With r²SCAN, we obtain for As3In4RbTe2 (space group P-4m2, no. 115) a formation energy per atom of -0.6 eV atom⁻¹. Calculations on IrS3Sc (space group P-1, no. 2) with r2SCAN+rVV10 yield a formation energy per atom of -1.3 eV atom⁻¹. Calculations on NbNi2 (space group Immm, no. 71) with r²SCAN yield a formation energy per atom of -0.2 eV atom⁻¹. Calculations on PbMgSe2 (space group R3m) with LDA yield a formation energy per atom of -0.7 eV atom⁻¹. Calculations on La2PaRb3Se6 (space group C2/m, no. 12) with r2SCAN+rVV10 yield a formation energy per atom of -1.9 eV atom⁻¹. With r2SCAN+rVV10, we obtain for Br8PbSn2Sr (space group P2/m, no. 10) a formation energy per atom of -1.2 eV atom⁻¹. With r²SCAN, we obtain for AlFeRh2 (space group P4/mmm, no. 123) a formation energy per atom of -0.7 eV atom⁻¹. With rev-vdW-DF2, we obtain for Pt2S2Se4Sn (space group P3m1, no. 156) a formation energy per atom of -0.4 eV atom⁻¹. Calculations on AlPtSr2 (space group Amm2, no. 38) with r²SCAN yield a formation energy per atom of -0.7 eV atom⁻¹. With r²SCAN, we obtain for FeGe9La15 (space group P6_3mc, no. 186) a formation energy per atom of -0.7 eV atom⁻¹. With PBEsol, we obtain for AlVO4 (space group F-43m) a formation energy per atom of -2.7 eV atom⁻¹. Calculations on AlPd2 (space group I4/mcm, no. 140) with HSE06 yield a formation energy per atom of -0.9 eV atom⁻¹. With HSE06, we obtain for Al3As2GaN2 (space group Cm, no. 8) a formation energy per atom of -0.6 eV atom⁻¹. With r²SCAN, we obtain for AuPO4 (space group I-4) a formation energy per atom of -1.4 eV atom⁻¹. Calculations on Co5Fe3Pd2 (space group P3m1, no. 156) with PET-OMat-S (machine-learned potential) yield a formation energy per atom of 0.1 eV atom⁻¹. With r²SCAN, we obtain for dimolybdenum nitride (space group I4_1/amd, no. 141) a formation energy per atom of -0.3 eV atom⁻¹. When Mo2N (I41/amd) is measured, the formation enthalpy is -81.89 kJ/mol, or -0.2829 eV/atom (powder, 298 K, combustion calorimetry).